First-principles data

rhombohedral Ba2N [R-3m], +1% isotropic strain within the (0001) plane; rVV10; calculated bandgap energy: 0.00 eV; vs measured: unstrained Ba2N (R-3m): band gap = 0 eV (metallic, no gap)
skippenite (Bi2TeSe2) [R-3m]; HSE06+D3; calculated bandgap energy: 1.04 eV; vs measured: Bi2TeSe2 (alloy, R-3m): band gap = 0.25 eV (ARPES at 10-80 K)
Cu2O [Pn-3m], +0.5% uniaxial strain along [001]; HSE03; calculated bandgap energy: 1.82 eV; vs measured: unstrained Cu2O (cuprite, Pn-3m): band gap = 2.1 eV
NaRaI3 [Pnma]; r2SCAN meta-GGA; calculated bandgap energy: 4.35 eV